* Ga₂ZnO₄ spinel: HSE06 with independent particles Abbe number on HSE06's bands 46.0, electronic permittivity by independent particles on HSE06's bands 3.42, absorption coefficient at 193 nm on HSE06's bands 15.41 per μm [experiment: electronic permittivity 3.78 (single crystal, infrared ellipsometry)]